r2SCAN meta-GGA gives SrIr4B4 (P42/n) a bare intraband plasma frequency ħω_p of 2.94 eV, a minimum unscreened plasma energy over polarizations of 1.74 eV, an energy of the lowest plasmon mode of 19.14 eV, a percentage of solar radiation absorbed by an opaque slab of 52 %, a visible light transmittance of a 10 nm film of 26 % and a hyperbolic window width of 0.08 eV.

HSE06 hybrid DFT predicts that the complex formed by Zr-site Sc and O-site Cl in monoclinic zirconia (P21/c) (remark: the host may rearrange around Cl_O–Sc_Zr(+4)) has a (4+/2+) thermodynamic transition level above the valence band edge of 0.29 eV and a (4+/2+) thermodynamic transition level below the conduction band edge of 4.91 eV.

DFT-LDA predicts that MnReIr8 (P4/m) (remark: doubtful: it includes the strain energy of another functional's geometry) has a mixing enthalpy with respect to I4/m MnIr4 and I4/m ReIr4 of 2.636 meV per atom.

r2SCAN meta-GGA gives CrFe5Al2 (I4/mmm) an on-site magnetic moment m_Cr of -2.62 μ_B and an on-site magnetic moment m_Al of -0.08 μ_B.

HSE06 hybrid DFT predicts that the complex formed by F in an interstitial position and a substitutional S dopant in silicon has a (1+/0) thermodynamic transition level above the valence band edge of 1.08 eV and a (1+/0) thermodynamic transition level below the conduction band edge of 0.07 eV.

r2SCAN meta-GGA gives BaMgAl3 (I-4m2) (lattice parameters set to BaMgGa3 values) a density of states N(E) averaged over approximately EF ± 0.2 eV of 0.345 states/eV per atom, a free-carrier plasma energy averaged over all directions of 3.981 eV, a ħω_p,ab of 4.373 eV, a ħω_p,c of 3.048 eV, an orientation-averaged ρλ product of 21.04 10⁻¹⁶ Ω m² and a basal-plane ρλ of 18.59 10⁻¹⁶ Ω m².

PET-OMat-S (machine-learned potential) gives La2Ir2Ni (Immm) (under biaxial strain of +4.5% in the (001) plane, other dimensions fixed) a lowest optical-branch frequency at the BZ center (negative for an imaginary mode) of 53.20 cm^-1.

DFT (PBEsol) gives brownmillerite Sr2In2O5 (Ima2) (+2.4% biaxial strain in the (100) plane) a strain-induced change in total energy of 8.808 meV per atom and a half-trace of the in-plane stress tensor (compression negative) of 3.755 GPa.

r2SCAN meta-GGA gives Cs2RbBi2NbV2O12 (C2/c) (temperature: 300) a lattice thermal conductivity κL in the c direction at room temperature from the phonon BTE with the r2SCAN functional of 0.97 W m-1 K-1.

r2SCAN meta-GGA gives CsK2CoO2 (I4/mmm) an EFG tensor eigenvalue Vzz for O of 0.53 ×10²¹ V/m², an asymmetry parameter η of the O EFG tensor of 0.00, an absolute value of the nuclear quadrupole coupling constant of oxygen of 0.329 MHz and an O NQR frequency ν_NQR (highest line) of 0.099 MHz.

DFT (PBEsol) gives AgCu2Al (Ama2) a lowest optical-branch frequency at the BZ center (negative for an imaginary mode) of 85.49 cm^-1, an electron-phonon coupling parameter of 0.310 and an electron mean free path (EMFP) at room temperature of 16.01 nm.

r2SCAN+SOC predicts that conduction electrons in NaTmS2 (R-3m) has a maximum PF/τ at room temperature of 13 ×10¹⁰ W/(m K² s), a maximum PF/τ at 600 K of 35 ×10¹⁰ W/(m K² s) and a maximum PF/τ at 900 K of 64 ×10¹⁰ W/(m K² s).

r2SCAN meta-GGA gives Pr2Fe2O3Se2 (I4/mmm) a V/N of 16.8 A^3/atom.

r2SCAN+U gives TiWO4 (P2/m) (remark: One compound that might be among its lowest competing phases, W8O21 (from the Materials Project, space group Pbam, with 116 atoms in its primitive cell), went uncalculated, so the energy above the hull may be too low) an energy above the convex hull of 13 meV per atom.

r2SCAN meta-GGA gives V10Ge6N (P-31m) a theoretical energy band gap of 0.00 eV.

r2SCAN, Reuss's bound at 300 K gives CaPdAlSi2 (I-4m2) a r2SCAN-calculated K_Reuss at room temperature of 94.6 GPa.

r2SCAN+rVV10 gives hexagonal InN (11-20) on a cubic SrF2 (110) substrate, fit 3 a work of separation of 0.656 J m-2, a shortest interfacial contact distance of 2.14 Å and an interfacial dipole energy of 1.57 eV.

r2SCAN+rVV10 predicts that ScAl4Bi4 (Pm) has a mass density of 7.13 g/cm³, a formation energy ΔEcp relative to the most competing phases of 62 meV per atom, a cohesive energy (E_coh) of 3.42 eV per atom and a DOS at EF of 0.30 per eV per atom.

SG4 gives a neutral W self-interstitial in TaWMoP3 (R3) (pure-element reservoirs, 24-atom supercell) (remark: doubtful: it includes the strain energy of another functional's geometry) a formation energy of 7.59 eV.

DFT (PBEsol) gives As substituting for Te (site 2 of 2) in Ge7S2Se3Te2 (Cm) (1 in 6) (remark: doubtful: it relaxed to a cell whose proportions differ from the given one's by over 8%) a ΔE_sub of 0.41 eV.

r2SCAN meta-GGA predicts that Co3Ni2AgSb6 (R-3) has a mass density of 8.793 g/cm³, an average distance from each atom to its closest neighbor of 2.545 Å, a cell length a of 6.881 Å, a unit-cell parameter c of 15.65 Å and a Ni-site bond length averaged over the 8 nearest neighbours of 2.644 Å.

MEAM (force field) predicts that D022 VNi3 (under uniaxial strain of +1.6% in the [001] direction, other dimensions fixed) has a lowest optical-branch frequency at the BZ center (negative for an imaginary mode) of 87.51 cm^-1.

HSE06 hybrid DFT gives ScZr2Au3Al3 (Amm2) a formation energy from the elements of -0.75 eV per atom.

DFT (PBEsol) predicts that Nb5Hf (C2/m) (uniaxial [100] strain of -1.5%) has a lowest optical-branch frequency at the BZ center (negative for an imaginary mode) of 93.72 cm^-1.

r2SCAN+rVV10 with HSE06 band edges gives a hexagonal ZrNi3 (10-11) contact on rhombohedral Th3N4 (0001) (remark: this method failed a lab check: a barrier's change between two metals on one substrate) an n-type barrier height of 0.573 eV and a p-type barrier height of 1.66 eV.

r2SCAN meta-GGA predicts that chromium(III) sulfide (R-3c) has a V/N of 17.1 A^3/atom.

r2SCAN+rVV10 gives InSn2Bi (I4/mmm) a bare intraband plasma frequency ħω_p of 8.86 eV, a minimum unscreened plasma energy over polarizations of 8.64 eV, an energy of the lowest plasmon mode of 13.40 eV, a localized surface plasmon resonance quality factor −ε1/ε2 at 633 nm of 2.4, a percentage of solar radiation absorbed by an opaque slab of 11 % and a visible light transmittance of a 10 nm film of 19 %.

r2SCAN+U gives pyrochlore Lu2V2O7 (Fd-3m) an average on-site plus induced spin moment μs per V of 1 μ_B.

r2SCAN+rVV10 gives NbOI2 (C2) (at 300 K) a third-order force as a percentage of the second-order force for classical thermal displacements of 17, a four-phonon share of heat-carrying phonon scattering in per cent of 10 and a coherences' conductivity κC as a percentage of total lattice thermal conductivity of 1.

a hybrid's calculation of manganese's light (HSE06 ΔSCF on r2SCAN+U's structure, scaled to measurement) predicts that BaLa2ZnO5 (I4/mcm) has a photon energy of Mn(II) emission of 1.74 eV.

r2SCAN meta-GGA gives chalcopyrite silver aluminum telluride an energy of cohesion of 3.19 eV per atom.

r2SCAN+rVV10 predicts that SiO2 (100) [I-42d] on a cubic BaSnO3 (110) substrate has a shortest interfacial contact distance of 1.63 Å.